First-principles data

Within r2SCAN+U, rhombohedral CaVF6 in R-3 is found to have a density of 2.83 g/cm³. Within r²SCAN, orthorhombic ScNiGe in Pnma is found to have a shear modulus of 68 GPa and a Young's modulus of 175 GPa. Within r²SCAN, trigonal Ti2Fe3Sn in P-3m1 is found to have a net magnetic moment of 0.75 μB per atom. hexagonal NbTiN2 in P-6m2 was studied in r²SCAN, where its resistivity times mean free path, ρλ (in the basal plane) equals 16.23 10⁻¹⁶ Ω m² and its resistivity times mean free path, ρλ (along c) equals 7.074 10⁻¹⁶ Ω m². Within r²SCAN, trigonal MoTaCN in P3m1 is found to have a density of states within about 0.2 eV of the Fermi level of 0.334 states/eV per atom and a mean Fermi velocity of 3.355 10⁵ m/s. monoclinic BaAuTeF in P2_1/m was studied in r2SCAN+rVV10, where its density equals 8.31 g/cm³ and its cohesive energy equals 4.46 eV/atom. Sr2AuO2I in R-3m was studied in r²SCAN, where its electronic permittivity by r2SCAN equals 3.91. Hg-site Ga in hexagonal KHgAs in P6_3/mmc (1 out of 8) was studied in PBEsol (remark: doubtful: the moment doesn't fit the electron count, so bands are partly filled on this k-mesh), where its net spin moment of the cell equals 0.551 μB and its largest spin moment on one atom equals 0.047 μB. Within r²SCAN, monoclinic NbSeBr in C2/m is found to have a density of 5.54 g/cm³, an energy above competing phases of 25 meV/atom, a cohesive energy of 4.50 eV/atom and a states at Fermi level of 0.23 per eV per atom. monoclinic Tl3CrBr3Cl2 in C2/c was studied in r2SCAN+U+rVV10, where its volume equals 28.9 Å³ per atom. Within r2SCAN+rVV10, RbTa2PS2 in P63/mmc is found to have a formation energy of -1.21 eV per atom. Within PBEsol, α-germanium is found to have a volume of 22.8 Å³ per atom. Measurements on Ge (Fd-3m) find a volume of 22.64 Å³/atom (298 K, diffraction). monoclinic K2NaFe3Se4 in C2 was studied in r²SCAN, where its volume equals 23.9 Å³ per atom. monoclinic Rb3GdF6 in P2_1/c was studied in PBE, where its largest atomic moment equals 6.79 μB, its magnetisation equals 0.37 T and its lead of parallel spins over the best other order equals 0.0 meV per magnetic atom. LiTaTeO6 in R3 was studied in r²SCAN, where its formation energy equals -2.08 eV per atom. hexagonal potassium peroxide (KO) in P6_3/mmc was studied in revPBE+D3 (remark: doubtful: it relaxed to a cell whose proportions differ from the given one's by over 8%), where its mean electron effective mass equals 1.31 electron masses. orthorhombic Rb2MnTe2 in Ibam was studied in r²SCAN, where its density equals 4.00 g/cm³, its energy above competing phases equals -38 meV/atom and its cohesive energy equals 2.95 eV/atom. Within PET-OMat-S (machine-learned potential), hexagonal MgGa2C2 in P-6m2 is found to have a lowest optical phonon at the zone centre (negative if imaginary) of -63.18 cm⁻¹. orthorhombic NaIn4Br5 in Amm2 was studied in G0W0 from r2SCAN, before the exciton, where its calculated band gap by G0W0, before the exciton equals 2.65 eV. rhombohedral LiLaTi2O6 in R32 was studied in r²SCAN, where its formation energy equals -3.29 eV per atom. Within r²SCAN, Ba3La2Cu4O11 in I4mm is found to have a net magnetic moment of 0.00 μB per atom. Within r2SCAN+rVV10, rhombohedral InSiTe3 in R-3 is found to have a mean electron effective mass of 0.40 electron masses. tetragonal Na3CaCoFe3O8 in P-4 was studied in r²SCAN, where its density equals 3.59 g/cm³, its energy above competing phases equals 58 meV/atom and its cohesive energy equals 4.77 eV/atom. nordenskiöldine (CaSn(BO3)2) was studied in r²SCAN (remark: without LO-TO splitting), where its highest zone-center phonon frequency equals 1241 cm⁻¹. Within r2SCAN, from the optical spectrum, hexagonal K3Cu3S4 in P-6m2 (wavelength: 633, thickness: 10) is found to have a plasma energy of the free electrons of 2.47 eV. Within PBEsol, hexagonal BaAu5 in P6/mmm is found to have a volume of 21.4 Å³ per atom. In experiments on BaAu5 (P6/mmm), the volume is 21.23 Å³/atom (diffraction). Rb2HgNiCl6 in Fm-3m was studied in r2SCAN+rVV10, where its net magnetic moment equals 0.00 μB per atom. A free-standing 2D crystal of SnPtSe4 was studied in PBEsol (remark: without LO-TO splitting), where its highest zone-center phonon frequency equals 237 cm⁻¹. cubic thallous phosphate (Tl3PO4) in Fm-3m was studied in r2SCAN+rVV10, where its volume equals 17.9 Å³ per atom. Within DD-r2SCANH with spin-orbit coupling, orthorhombic cesium stannate (Cs2SnO3) in Cmcm is found to have a calculated band gap of 5.69 eV. Within r²SCAN, orthorhombic Sc3AlC4 in Immm is found to have a density of 3.77 g/cm³, a cohesive energy of 6.33 eV/atom and a states at Fermi level of 0.22 per eV per atom. Within r2SCAN+rVV10, hexagonal gallium monoxide (GaO) in P6_3/mmc is found to have a formation energy of -1.65 eV per atom.